DFT results

[WC] VRh3 [Pm-3m], Fe substituting for V, 25% Fe: average DOS within approximately ±0.4 eV of the Fermi level = 0.833 states/eV per atom, DOS spin polarization near EF = 7.66 %, net μ_spin per cell = 3.843 μ_B, largest local magnetic moment (spin contribution) = 3.085 μ_B
[TASK] Cl [#64], under 6 GPa pressure: electron effective mass m* = 9.13 m₀
[DFT (r2SCAN)] HgCd3SSe2Te [#8]: density ρ = 6.011 g cm⁻³, mean nearest-neighbour (NN) spacing = 2.615 Å, length of lattice vector a = 8.745 Å, b-axis length = 8.756 Å, c lattice constant = 7.562 Å, conventional-cell β = 125.3 °
[DFT (r2SCAN)] NbZrBaSe5 [#1] (remark: the magnetic order is undecided): magnetic moment per atom = 0.01 μB/atom
[DFT (r2SCAN)] AlCuLu [#189]: volume per atom = 17.9 A^3/atom
[r2SCAN + SOC] TaFeP [Pnma] (remark: The undoped crystal's own electrons and holes change the coefficient by 10 μV/K or more up to 10²¹ per cm³ at 300 K, up to 10²¹ at 600 K and up to 10²¹ at 900 K, and the second set's often at heavier doping and lower temperature too. Those values, of which some even have their sign reversed, hang on the overlap, and on giving electrons and holes the same relaxation time. r2SCAN can close a real gap. HSE06 gives these bands no gap): intrinsic Scc(300 K) = 3 uV/K, intrinsic Scc(600 K) = 8 uV/K, intrinsic Scc(900 K) = 16 uV/K
[DFT (r2SCAN)] a-CoNbAl (atomic ratio Co:Nb:Al = 81:14:5) (remark: a learned potential made the glass; this method failed its lab check): κL(300 K) = 0.89 W m⁻¹ K⁻¹
[DFT (r2SCAN)] BaCo2Al9 [P6/mmm] (remark: metallic, and in good metals electrons carry most of the heat): electronic thermal conductivity from the Wiedemann–Franz law at 300 K = 51 W m⁻¹ K⁻¹, Pugh's ductility index (B/G) = 1.27, longitudinal sound velocity = 6.85 km/s, shear sound velocity = 4.24 km/s, mean sound velocity vm = 4.68 km/s, Debye characteristic temperature = 535 K, minimum lattice thermal conductivity κ_min = 1.3 W m⁻¹ K⁻¹ [measured: Debye temperature = 474 K (calorimetric, relaxation calorimetry)]
[DFT (r2SCAN)] PuRb2Cs3O6 [#12]: formation energy relative to the convex hull = 0.0 meV per atom, cohesive energy per atom = 4.04 eV atom⁻¹, density ρ = 5.73 g cm⁻³, spin-orbit-corrected formation energy per atom = -2.106 eV atom⁻¹
[DFT (r2SCAN)] Zn5AuPd4 [#123]: average QTAIM charge of Pd = -0.48 e, average QTAIM charge of Au = -0.56 e, average QTAIM charge of Zn = 0.49 e
[DFT (r2SCAN)] AlTi2Hf [#123]: N(EF) with SOC = 0.86 per eV per atom, E_coh with spin-orbit coupling = 4.98 eV atom⁻¹
[r2SCAN + SOC] Ag2TeS3 [Cc], electrons: Seebeck coefficient at 300 K and a carrier concentration of 1e+18 cm⁻³ = -550 uV/K, Seebeck coefficient at 300 K and a carrier concentration of 1e+19 cm⁻³ = -355 uV/K, Seebeck coefficient at 300 K and a carrier concentration of 1e+20 cm⁻³ = -178 uV/K, Seebeck coefficient at 300 K and a carrier concentration of 1e+21 cm⁻³ = -51 uV/K